[measured] Ca5Au4 (P21/c, 18 atoms per cell, diffraction): cell volume V = 469.9 Å³, or 26.10 Å³ per atom
[measured] CuAlO2 (delafossite, R-3m, hexagonal axes, Z = 3): cell volume V = 120 Å³, or 10.00 Å³ per atom
[measured] CePt5 (P6/mmm, 6 atoms per cell, quoted from Pearson's handbooks): cell volume V = 109.4 Å³, or 18.23 Å³ per atom
[measured] Pb4Fe3O8Cl (P4/mmm, Z = 1, 10 K, neutron powder diffraction): cell volume V = 232.6 Å³, or 14.54 Å³ per atom
[measured] La3Co4Sn13 (Pm-3n, 40 atoms per cell, 300 K, powder XRD): cell volume V = 894.7 Å³, or 22.37 Å³ per atom
[measured] Cu3PSe4 (enargite, orthorhombic, Pmn21, 16 atoms per cell, powder XRD with Rietveld refinement): cell volume V = 327.2 Å³, or 20.45 Å³ per atom
[measured] Na (bcc, Im-3m, 2 atoms per cell, equilibrium value at absolute zero): cell volume V = 76.23 Å³, or 38.11 Å³ per atom
[measured] Cr2CuSe4 (Fd-3m, Z = 8, 293 K, diffraction): cell volume V = 1105 Å³, or 19.72 Å³ per atom